Calculated properties

crystal, symmetry, case, theory, remark, result, expt.
WMoSe₄, P6̄m2, "vacant W site (VW), in the growth limit that most favours this defect", r2SCAN+rVV10 with HSE06 band edges, -, "defect formation energy ΔHD,q (q = 0, EF = EV) 3.38 eV; defect formation energy ΔHD,q (q = -1, EF = EV) 3.96 eV; defect formation energy ΔHD,q (q = -2, EF = EV) 4.98 eV; defect formation energy ΔHD,q (q = -3, EF = EV) 6.63 eV", -
YSc2Zn, Immm, -, DFT (r2SCAN), -, formation energy per atom -0.17 eV per atom, -
cubic CaF₂(111) with a hexagonal BN(0001) overlayer, -, -, r2SCAN+rVV10 with HSE06 band edges, -, valence-band offset (BN minus CaF₂) 2.73 eV; conduction-band offset (BN minus CaF₂) -1.24 eV, -
K₂Ag₂GeS₄, Fddd, calculated at 300 K, DFT (r2SCAN), -, phonon thermal conductivity (κph) 0.62 W/m·K; lattice thermal conductivity κl in the absence of isotopic disorder 0.62 W/m·K; lattice thermal conductivity κL for 100 nm grains 0.54 W/m·K; lattice thermal diffusivity 0.40 mm²/s; isochoric volumetric heat capacity 1.54 MJ/(m³ K); anharmonic phonon linewidth as a percentage of phonon frequency (weighted by heat capacity) 5.9, -
ScSI, Pmmn, -, r2SCAN+rVV10, -, V/N 29.5 A^3/atom, -
Zr₆NiTe₂, P6̄2m, -, DFT (r2SCAN), -, number of 5p electrons per tellurium atom in filled states 4.2; barycentre of the filled part of the Te 5p band referenced to the Fermi energy -5.16 eV, -
Ta₂Nb₃CN₄, P6̄m2, -, DFT (PBEsol), -, minimum optical phonon frequency ω_min at the Γ point (imaginary modes negative) 96.19 cm⁻¹; basal-plane ρe-ph at room temperature 17.62 μΩ-cm; phonon-limited electrical resistivity ρc at room temperature 55.05 μΩ-cm; e-ph coupling constant 0.226; average distance an electron travels between collisions at room temperature 9.406 nm, -
Au13Ag3, Amm2, "Li substituting for Ag (next to 2 Ag and 10 Au), 1 in 6", DFT (r2SCAN), doubtful, DOS near EF (about ±0.4 eV) 0.254 states/eV per atom, -
Hf₂Ta₂C₃, I4/mmm, -, r2SCAN+SOC, -, DOS near EF (about ±0.2 eV) 0.495 states/eV per atom, -
P4/nmm InBi(001) on I41/amd LuVO4(110), -, -, r2SCAN+rVV10 with HSE06 band edges, this method failed a lab check: a barrier's change between two metals on one substrate, n-type barrier height 0.50 eV; p-type barrier height 3.92 eV, -
MgSb₂O₆ (magnesium antimonate), C2/m, -, r2SCAN+D3(BJ), -, V/N 12.2 A^3/atom, MgSb2O6 (P42/mnm): volume = 10.97 Å³/atom (diffraction)
YInI₄, C2/m, -, r2SCAN+rVV10, -, electron effective mass parallel to the layers 0.69 m0; electron effective mass mn* (density of states) 2.3 m0; CB effective density of states at room temperature 8.9e+19 per cm³; energy of the next conduction band above the lowest one 1.19 eV; effective mass of holes 0.62 m0; mh* (∥ layers) 0.47 m0, -
CsCl-type DyMg, -, "(111) surface plane, outermost layer a half layer of Mg, subsurface Dy", DFT (r2SCAN), -, surface energy σ 1.18 J/m², -
HfAu₂, I4/mmm, -, DFT (r2SCAN), -, computed energy band gap 0.00 eV, -
AgZnIrF6, P-31c, -, r2SCAN shifted to the HSE06 gap, -, direct-transition absorption onset at α = 1 × 10⁴ cm⁻¹ 4.29 eV; computed offset of the absorption onset above the band gap 0.73 eV; direct-transition absorption onset at α = 10 × 10⁴ cm⁻¹ 5.20 eV; coefficient of direct absorption for 589 nm light 0.00 per μm; η_max of an ideal 0.5 μm thick solar cell (direct transitions only) 0.0 %, -
ScNiAs, Pnma, -, DFT (r2SCAN), -, distance between the nearest nickel and arsenic atoms 2.41 Å; distance between the nearest scandium and arsenic atoms 2.72 Å, -